Calculated properties

| crystal | symmetry | case | functional | remark | result | observed |
|---|---|---|---|---|---|---|
| CsCl-type YbAg | - | - | DFT-r2SCAN | - | √⟨u²⟩ per Cartesian component for Yb at 0 K 0.038 Å; √⟨u²⟩ per Cartesian component for Ag at 0 K 0.049 Å | - |
| Co3CuNi4 | Cm, No. 8 | biaxially strained by -1.5% in the (001) plane | EAM (force field) | - | V/N 10.9 Å³/atom | - |
| LiNiFeF6 | P42nm, No. 102 | - | r²SCAN+U | - | m_e* (DOS) 17 m_e; effective density of states for electrons at room temperature 1.7e+21 cm⁻³; gap to the next-higher conduction band in the same spin channel 0.00 eV; separation between E_c↑ and E_c↓ 2.09 eV; hole effective mass 27 m_e; m*_DOS,h 15 m_e | - |
| Sr2Mg | I4/mmm, No. 139 | - | DFT-r2SCAN | - | energy above hull (E_hull) 29 meV atom⁻¹; cohesive energy E_c 1.79 eV atom⁻¹; D_calc 2.54 g cm⁻³ | - |
| YIr2Ga5 | Immm, No. 71 | - | DFT-r2SCAN | - | CIELAB lightness L* 78; a* -2; b* 2; CIE 1976 a,b chroma 3 | - |
| MgCoB | P4/nmm, No. 129 | - | DFT-r2SCAN | - | ρλ figure of merit along the worst transport axis 27.1 ×10⁻¹⁶ Ω m² | - |
| Mg8Ni2Pd | C2/m, No. 12 | - | DFT-r2SCAN | - | g(E_F) 0.39 per eV per atom | - |
| TaIrB3 | Cmcm, No. 63 | - | DFT-r2SCAN | - | closest B–B contact distance 1.80 Å; minimum iridium–boron bond distance d_min 2.18 Å; minimum tantalum–boron bond distance d_min 2.43 Å | - |
| cubic Na (110) on top of tetragonal WSi2 (101), fit 4 | - | - | r²SCAN+rVV10 | - | interface separation energy 1.60 J/m²; d_min (film–substrate) 2.75 Å; work function of Na minus that of WSi2 -2.20 eV | - |
| Ta2Ir2SnGe | Pm, No. 6 | - | DFT-r2SCAN | - | b-axis hole mass m_h,b 0.73 m_e; hole effective mass at 4° from the normal to the bc plane 0.82 m_e; hole effective mass at 4° from the c axis 0.94 m_e | - |
| europium dihydride | Pnma, No. 62 | - | DFT-PBEsol | - | a 5.933 Å; b lattice parameter 3.628 Å; c-axis length 6.902 Å; D_calc 6.885 g cm⁻³; ⟨d_NN⟩ 2.345 Å; min. internuclear distance 2.286 Å | a = 6.239, b = 3.796, c = 7.196 Å (diffraction, on the paper's own axes) |
| Ta2MoPd | P4/mmm, No. 123 | - | DFT-r2SCAN | - | Ta-5d N(E_F) per eV per Ta atom 0.95; Mo-4d N(E_F) per eV per Mo atom 0.36; Pd-4d N(E_F) per eV per Pd atom 0.42 | - |
| Cd2As3I | C2/c, No. 15 | p-type transport | HSE06 with spin–orbit coupling | - | Seebeck coefficient at 900 K and a carrier concentration of 1e+18 cm⁻³ 705 μV/K; Seebeck coefficient at 900 K and a carrier concentration of 1e+19 cm⁻³ 508 μV/K; Seebeck coefficient at 900 K and a carrier concentration of 1e+20 cm⁻³ 315 μV/K; Seebeck coefficient at 900 K and a carrier concentration of 1e+21 cm⁻³ 137 μV/K | - |
| GaCr3TiSe8 | R3m, No. 160 | - | DFT-r2SCAN | - | specific heat at constant volume at 298 K 0.334 J g⁻¹ K⁻¹ | - |
| Zr2AuAg | P4/mmm | (110) surface, 6.5 Å film | DFT-r2SCAN | - | N(E) within ~0.2 eV of E_F 0.981 states/eV per atom | - |
| In2Ga3P5 | Imm2, No. 44 | biaxially strained by +0.8% in the (100) plane | DD-RSH-CAM | - | computed band-gap energy 1.79 eV | Ga0.6In0.4P (alloy, F-43m): band gap 1.85 eV (approximate, 30-35 nm film made by In ion implantation into GaP(111) and annealing) |
| C6N6O3 | P21/c, No. 14 | under 2 GPa pressure | HSEsol | - | computed minimum vertical band gap 4.897 eV | - |
| V5B6 | Cmmm, No. 65 | - | DFT-r2SCAN | - | V/N 8.6 Å³/atom | - |
| AgInHfS4 | Imma, No. 74 | - | r²SCAN with spin–orbit coupling | The undoped crystal's own electrons and holes change the coefficient by 10 μV/K or more up to 10¹⁸ per cm³ at 900 K, and the second set's often at heavier doping and lower temperature too. Those values hang on the gap, and on giving electrons and holes the same relaxation time. r2SCAN usually makes a gap too narrow. HSE06 gives these bands a gap of 1.55 eV | undoped thermopower at 600 K with ∇T along a 24 μV/K; undoped thermopower at 900 K with ∇T along a 4 μV/K; Seebeck coefficient S_b of the undoped material at 600 K -529 μV/K; Seebeck coefficient S_b of the undoped material at 900 K -326 μV/K; intrinsic S_cc(600 K) -481 μV/K; intrinsic S_cc(900 K) -359 μV/K | - |
| β-plumbous oxide | Pbcm, No. 57 | under uniaxial strain of -1.6% in the [001] direction | DFT (LDA) | doubtful | hole conductivity effective mass (directional harmonic mean) 6.088 m_e | - |
| CuHgBeAlTe4 | I-4, No. 82 | - | r²SCAN+rVV10 | - | D_calc 6.13 g cm⁻³; energy above the convex hull of competing phases 26 meV atom⁻¹; cohesive energy E_c 3.14 eV atom⁻¹ | - |
| trisodium orthoborate | P21/c, No. 14 | - | r²SCAN shifted to the HSE06 gap | - | index of refraction for b-polarized light (589 nm) 1.51; 589 nm refractive index along an indicatrix axis inclined at 61° to a 1.54; RI at 589 nm (27° from the c axis) 1.54 | - |
| Sc2Ni9Sn | P4/mmm | - | DFT-r2SCAN | metallic, and in good metals electrons carry most of the heat | B/G 2.10; longitudinal sound velocity 5.82 km/s; sound velocity v_T (shear mode) 3.14 km/s; mean acoustic wave velocity 3.51 km/s; θ_D 450 K; minimum lattice thermal conductivity 1.3 W m-1 K-1 | - |
| strontium tungsten oxide | Cmc21, No. 36 | - | DFT-r2SCAN | - | V/N 13.5 Å³/atom | - |